cubic NbFe4Cu (F-43m) | r²SCAN | Bader volume averaged over Nb sites: 14.2 Å^3 | Bader volume averaged over Fe sites: 12.2 Å^3 | Bader volume averaged over Cu sites: 13.2 Å^3
tetragonal DyPS4 (I41/acd), S vacancy (V_{S}), 32g site at (0.09, 0.11, 0.0), under growth conditions most favorable to the defect | r²SCAN with HSE06 band edges (remark: further charges may be stable) | defect formation energy E^f for a mid-gap Fermi level: 0.90 eV
orthorhombic Hf2ZrIrAg2Al3 (Amm2) | r²SCAN | bandwidth of hyperbolic dispersion: 0.00 eV | mean interband ε″ (800–2500 nm): 29
rhombohedral ordered La2ZnGa0.5Al0.5 (R-3m) | r²SCAN | ρλ figure of merit along the worst transport axis: 27.5 ×10⁻¹⁶ Ω m²
orthorhombic ordered W1.5Mo1.5Al (Pmm2), In on the Al site (In_{Al}) (site 1 of 2), 1 of 8 replaced | r²SCAN+SOC | near-Fermi-level density of states (DOS, window half-width ≈ 0.4 eV): 0.409 states/eV per atom
calcio-olivine (Ca2SiO4), site: Ca2 | an estimate of Ce³⁺'s light (PBEsol ΔSCF and a learned potential's force constants) | estimated Ce³⁺ Stokes shift: 0.31 eV | estimated bandwidth of each component of the Ce³⁺ emission doublet at room temperature: 235 meV
rankinite (Ca3Si2O7), neutral O vacancy (V_{O}), lattice site 4e, (x, y, z) = (0.21, 0.65, 0.2), at the O-rich chemical potential | r²SCAN | ΔEf: 5.78 eV
BiCu2AlSe4 (I-42m) | r²SCAN+rVV10 | bulk elastic modulus: 63 GPa
hexagonal Nb2GaC(0001) on tetragonal MnIr(101) | r²SCAN+rVV10 | work of separation per unit area: 5.42 J/m2 | shortest distance across the interface: 2.54 Å | contact potential Vc: -0.163 eV
a-InGaZnO4, Se on the In site (Se_{In}), site-to-site average | HSE06 (remark: this method failed its lab check; a learned potential made the glass) | trap level Et − Ev (2+/+): 0.48 eV | trap depth Ec − Et (2+/+): 2.21 eV | trap depth Ec − Et (3+/+): 1.80 eV
rhombohedral Ga7Te10(01-12) on tetragonal AgTaF6(001) | r²SCAN+rVV10 | work of separation per unit area: 0.63 J/m2 | shortest distance across the interface: 1.94 Å | interface dipole: -0.28 eV
tetragonal PrGdCu2O2S2 (P4mm) | r²SCAN shifted to the HSE06 gap | long-wavelength refractive index: 2.51 | clamped-ion dielectric permittivity ε(∞): 6.28 | refractive index at 589 nm: 2.65 | optical birefringence (λ → ∞): 0.109 | optical birefringence at 589 nm: 0.146 | Abbe number (νd): 12
MoSeS (P-6m2), F on Se's site | HSE06 (remark: further charges may be stable) | trap level Et − Ev (+/0): 0.90 eV | trap depth Ec − Et (+/0): 0.09 eV
TaBO4 (I41/amd) | r²SCAN | maximum polar-mode LO frequency ωLO: 1164 1/cm
La2Ni4SnGe3 (P-4m2) | r²SCAN | La-site Vzz: 5.19 ×10²¹ V/m² | La quadrupolar asymmetry parameter ηQ: 0.32 | La quadrupolar coupling magnitude: 25.9 MHz | frequency of the uppermost La NQR line: 5.48 MHz | Sn-site Vzz: -17.5 ×10²¹ V/m² | Sn quadrupolar asymmetry parameter ηQ: 0.00
rhombohedral Fe3AlC (R-3m) | r²SCAN | theoretical density: 6.18 g/cm3
Cu(001)–Al2SiO5(001) interface | r²SCAN+rVV10 (remark: this method failed a lab check: a work of adhesion's change between two substrates) | interface separation energy: 0.89 J/m2 | min(W_sep, 2γ_metal): 0.89 J/m2 | θc: 124 degrees
monoclinic Ti3NiPd3 (C2/m) | r²SCAN | Ti 3d PDOS at EF (states/eV/Ti atom): 1.13 | Ni 3d PDOS at EF (states/eV/Ni atom): 0.44 | Pd 4d PDOS at EF (states/eV/Pd atom): 0.20
cubic Mg4HfSnO8 (F-43m), Bi on the Sn site (Bi_{Sn}), 1 of 4 replaced | r²SCAN+D3(BJ) | substitutional energy: 2.66 eV
orthorhombic Li2SiO3 (Cmc21) | r²SCAN | refractive index for polarisation parallel to the a-axis: 1.592 | n (E ∥ b): 1.594 | refractive index nc (E ∥ c): 1.615; vs lab value: refractive index = 1.591 (single crystal, at 589 nm, in the basal plane), refractive index = 1.599 (at 589 nm, along c)
Ge2V2O7 (C2/c) | r²SCAN+U | bulk elastic modulus: 100 GPa
tetragonal Pd2Ni (I4/mmm) | r²SCAN (remark: doubtful: the result may have an error that comes from the set-up or the analysis) | lowest zone-center optical phonon frequency (negative if imaginary): -52.53 1/cm
rhombohedral Tl2HgZrCl6 (R3) | r²SCAN+rVV10 | me* (∥ ab): 5.2 m_e | electron effective mass along the c axis: 11 m_e
TiMo4Al3 (I4/mmm) | PBEsol | lowest zone-center optical phonon frequency (negative if imaginary): 95.63 1/cm